Formula	Space group	System	Theory	Remark	Result	experiment
Mo1 Si4 Ti1	F222	-	r²SCAN	-	net magnetic moment μ 0.00 μ_B/atom	-
B2 N1 P1	P3m1	(0001)-plane biaxial strain: +0.75%	r²SCAN	-	hole eff. mass (directional harmonic avg.) 0.308 mₑ	-
normal spinel MgAl2O4	-	-	diffusion Monte Carlo on cohesion (with LDA's fixed nodes)	-	E_coh (DMC) 6.09 eV/atom	cohesive energy 6.101 eV per atom
CrSiSe3	P312	-	HSE	-	theoretical E_gap 0.00 eV	-
K2ClI	R-3m	-	GW (G0W0@PBE)	-	theoretical E_gap 6.33 eV	-
zinc-doped silicon with a dopant concentration of 10^15.1 cm⁻³, grown at 1100 °C under a hydrogen partial pressure of 10^−2 bar and subsequently annealed at 675 °C	-	-	VASP (PBEsol with hybrid band edges)	in holes, at the solubility limit	log₁₀ of the upper limit on doping in cm⁻³ 16.57	-
Na3OCl	Pm-3m	-	GGA-PBEsol	-	volume 18.1 Å³/atom	volume 18.18 Å³/atom (diffraction)
CdI2-type GeI2	P-3m1	-	optB86b-vdW	-	theoretical density 5.09 g/cm^3; formation energy ΔE_cp relative to the most competing phases -132 meV per atom	-
cubic BaCl2	Fm-3m	-	PET-OMAD-S (machine-learned potential)	-	polycrystalline P-wave velocity 3.457 km/s; transverse wave speed c_T in a polycrystalline solid 1.552 km/s; θ_D from elastic constants 164.6 K	-
hexagonal ZnIn2S4	P3m1	-	r2SCAN+rVV10	-	net magnetic moment μ 0.00 μ_B/atom	-
As1 O6 Sb3	P1	-	rev-vdW-DF2	-	volume 17.2 Å³/atom	-
W4TeSe7	-	sheet	GGA-PBE	doubtful	ionization energy 4.88 eV	-
Ga2 N3 Sc1	I-4m2	-	GGA-PBEsol	-	θ_D from elastic constants 509.6 K	-
Cl1 H1 O1 Pb1	Pnma	-	r2SCANh	-	theoretical E_gap 4.50 eV	-
Fe2 Lu1 Mn1	R3m	-	r²SCAN	-	net magnetic moment μ 0.34 μ_B/atom	-
Hf4 Sb1 Te3	P-6m2	-	DFT-LDA	-	net magnetic moment μ 0.00 μ_B/atom	-